MgZr2Tl (Fm-3m) by r2SCAN meta-GGA → mass density 7.72 g cm⁻³, atomization energy per atom 3.79 eV per atom, DOS at the Fermi level 0.92 per eV per atom
TiSiC2 (P3m1, No. 156), +2% uniaxial strain along [1-100], other dimensions held by DFT (PBE) → elastic strain energy 4.731 meV atom⁻¹, longitudinal stress in uniaxial tension (+) or compression (−) 6.251 GPa
Ti2Mn2H (Imma, No. 74) by r2SCAN meta-GGA → mass density 5.71 g cm⁻³, atomization energy per atom 3.84 eV per atom, DOS at the Fermi level 0.58 per eV per atom
MgFe2F6 (Cmmm) by r2SCAN+U → volume 11.8 Å³ per atom
3R-CuGaO2, at 20 GPa by DFT (PBEsol) → lattice constant a 2.843 Å, c 16.93 Å, mass density 6.947 g cm⁻³, average distance from each atom to its closest neighbor 1.834 Å, shortest O–X distance (X in the first shell) 1.801 Å, longest O bond length in the first coordination shell 1.933 Å; vs experiment: CuGaO2 (R-3m) at ambient pressure: density = 6.034 g/cm³ (X-ray); CuGaO2 (delafossite, R-3m) at ambient pressure: a = 2.977, c = 17.171 Å
Bi4Sb2Te9, free-standing 2D crystal, +0.5% biaxial strain in its plane by PBE+D3 → calculated minimum vertical band gap 1.088 eV
KCa4(BO3)3 (Ama2, No. 40) by r2SCAN meta-GGA → heat of formation -3.03 eV per atom
ScBO3 (R32, No. 155) by r2SCAN meta-GGA → mass density 3.28 g cm⁻³, energy above the convex hull of competing phases 68 meV atom⁻¹, atomization energy per atom 6.95 eV per atom; vs experiment: ScBO3 (calcite type, R-3c): density = 3.45 g/cm³
NaAgGa2Te4 (I-4m2, No. 119) by HSEsol → heat of formation -0.47 eV per atom
KPdH2 (Cmcm, No. 63) by r2SCAN+rVV10 → mass density 3.73 g cm⁻³, energy above the convex hull of competing phases 92 meV atom⁻¹, atomization energy per atom 2.72 eV per atom, DOS at the Fermi level 0.38 per eV per atom
BaSrZr2O6 (Fm-3m, No. 225) by HSE06 hybrid DFT → calculated E_g (direct) 4.79 eV
NaCrF3 (Pnma) by HSE06 hybrid DFT (remark: from a coarse k-mesh) → HSE06 mean altermagnetic band splitting 0.000 eV
RbCu2Si (P63/mmc, No. 194) by r2SCAN meta-GGA → volume 22.9 Å³ per atom
rock-salt LaS, -2.4% biaxial strain in the (001) plane by r2SCAN meta-GGA → calculated energy gap 0.00 eV; vs experiment: unstrained LaS (Fm-3m): band gap = 0 eV (a metal, no gap)
TiSnO4 (Cmmm, No. 65) by r2SCAN meta-GGA → heat of formation -2.57 eV per atom
hcp Ru (P63/mmc) by PET-OMAD-S (machine-learned potential) → G_H 191.7 GPa, isotropic Young's modulus in the Voigt–Reuss–Hill (VRH) scheme 480.9 GPa, elastic stiffness coefficient c11 583.1 GPa, elastic stiffness coefficient c12 177.1 GPa, elastic stiffness coefficient c13 194.7 GPa, elastic stiffness coefficient c33 635.9 GPa; vs experiment: shear modulus = 173 GPa (hcp, 298 K, annealed), Young's modulus = 414 GPa (hcp, 293 K, static), C11 = 563 GPa, C12 = 187.8 GPa (hcp), C13 = 168 GPa, C33 = 640.5 GPa (hexagonal, single crystal, 293 K, ultrasonic)
alpha-LiAlO2, -1.5% uniaxial strain along [0001] by DFT (PBEsol) → elastic strain energy 1.482 meV atom⁻¹, longitudinal stress in uniaxial tension (+) or compression (−) -3.841 GPa
rock-salt BaPo by self-consistent phonons (a learned potential corrected by r2SCAN+rVV10, on DFT's structure as the potential relaxed it when warm) → F_vib(300 K, SCPH, r2SCAN-corrected MLIP) -88.9 meV atom⁻¹, V(300 K) from SCPH with an ML potential corrected to r²SCAN 46.26 Å³ per atom, anharmonicity metric σ_A (SCPH, T = 300 K, relaxed with an MLFF corrected to the r2SCAN+rVV10 level) 0.24
CaAl2Si2-type BaMg2As2 by DFT (PBE) → direction-averaged hole mass m_h (harmonic mean) 0.268 mₑ
Li3AlTe3 (Pm) by r2SCAN meta-GGA → heat of formation -0.96 eV per atom
Cs2TeI6 (Fm-3m, No. 225) by HSE06 with spin-orbit coupling → HSE06+SOC band gap indirectness (E_dir − E_g) 0.23 eV
double perovskite Cs2AgInF6 (Fm-3m), +3% uniaxial strain along [001] by DFT (PBEsol) → calculated energy gap 1.78 eV
SnS (P21/m, No. 11), gap: HSE06, wavelength: 589, thickness: 500 by r2SCAN with independent particles and HSE06's gap, at long wavelengths → zero-frequency IPA refractive index n(0) 3.88, IPA birefringence Δn(0) in the static limit 0.361; vs experiment: SnS (orthorhombic): refractive index = 3.6 (single crystal, infrared, extrapolated to zero wavelength, excluding lattice and free-carrier parts, infrared reflection)
BaPbSn (P3m1, No. 156) by DFT (PBEsol) → isochoric thermal pressure coefficient γ_V at 300 K calculated with PBEsol 1.53 MPa/K, adiabatic dT/dP at T = 300 K (DFT-PBEsol) 11.9 K/GPa